DFT results

When Ca2W3O8 (No. 8) is calculated with r2SCAN+U, the volume is 12.6 Å³ per atom.

When NbSb3O8 (No. 2) is calculated with GGA-PBEsol, the volume is 13.4 Å³ per atom.

We ran r²SCAN on Cs2BaCeF8 (No. 119) and found that its volume is 20.2 Å³ per atom.

We ran PET-OMAD-S (machine-learned potential) on Li3BrICl (No. 9) (+0.75% equibiaxial strain in (100)) and found that its volume is 25.3 Å³ per atom.

We ran HSE on Li3BiSe4 (Cmmm) and found that its volume is 20.8 Å³ per atom.

We ran r2SCAN+rVV10 on Sr8Sb4OF2 (No. 139) and found that its volume is 28.8 Å³ per atom.

When NiAuIn (No. 74) (+2% axial strain in the [010] direction) is calculated with HSE, the volume is 18.5 Å³ per atom.

When Mn2FeCuN (No. 123) is calculated with r²SCAN, the volume is 11.7 Å³ per atom.

When ditantalum nitride (Ta2N) (No. 164) is calculated with r²SCAN, the volume is 13.3 Å³ per atom.

When Sr2CN2F2 (P-3m1) (-0.5% uniaxial strain along [1-100]) is calculated with optB88-vdW, the volume is 16.8 Å³ per atom.

When Hf2B2N (No. 187) is calculated with r²SCAN, the volume is 10.6 Å³ per atom.

Measurements on Cd2Nb2O7 (Fd-3m) find a volume of 12.67 Å³/atom (diffraction). We ran r²SCAN on cadmium pyroniobate (Cd2Nb2O7) (No. 12) and found that its volume is 15.5 Å³ per atom.

We ran r2SCAN+D3(BJ) on La2Al3Ge (Pmm2) and found that its volume is 24.2 Å³ per atom.

We ran MACE-MPA-0 (machine-learned potential) on Ca3Nb2TiO9 (P-3m1) and found that its volume is 12.7 Å³ per atom.

When La5CoSn (No. 123) (-1.2% equibiaxial strain in (001)) is calculated with MACE-MPA-0 (machine-learned potential), the volume is 29.1 Å³ per atom.

When MgPd4Sn2 (No. 166) is calculated with r²SCAN, the volume is 18.0 Å³ per atom.

We ran r2SCAN+rVV10 on Al2BiSb (P2) and found that its volume is 27.6 Å³ per atom.

We ran HSE on Al4MnPd5 (No. 123) (remark: not the ground state) and found that its volume is 14.5 Å³ per atom.

We ran MACE-MPA-0 (machine-learned potential) on MgHg2S3 (Cc) (+3.6% uniaxial strain along [010]) and found that its volume is 26.0 Å³ per atom.

When BiScSe3 (No. 62) is calculated with r2SCAN+rVV10, the volume is 26.5 Å³ per atom.

We ran rVV10 on SrH2S2 (P-3m1) and found that its volume is 21.6 Å³ per atom.

When YZr5O12 (No. 1) is calculated with r²SCAN, the volume is 11.8 Å³ per atom.

We ran r²SCAN on Nb2Rh2B3 (No. 8) and found that its volume is 11.3 Å³ per atom.

When Zr3NiPdCuAl3 (No. 174) is calculated with vdW-DF2, the volume is 17.8 Å³ per atom.

When Cs3Bi2UTe6 (No. 12) is calculated with r2SCAN+rVV10, the volume is 40.9 Å³ per atom.

In the lab, Ba2Y2CuPtO8 (Pnma) shows a volume of 13.83 Å³/atom (diffraction). We ran r²SCAN on Ba2Y2CuPtO8 (No. 62) and found that its volume is 13.8 Å³ per atom.

When La2Ru3Ni (No. 166) is calculated with SevenNet-l3i5 (machine-learned potential), the volume is 18.6 Å³ per atom.

We ran SCAN on SrAlO3 (No. 221) and found that its volume is 10.9 Å³ per atom.

We ran r²SCAN on Zr2PdH2 (I4/mmm) and found that its volume is 12.9 Å³ per atom.

When Ag2BaFeV2O8 (P-3m1) is calculated with MACE-MPA-0 (machine-learned potential), the volume is 14.6 Å³ per atom.

When Ru5Al (No. 187) is calculated with rev-vdW-DF2, the volume is 13.6 Å³ per atom.

When Cr3Pd2 (No. 69) is calculated with HSE, the volume is 12.7 Å³ per atom.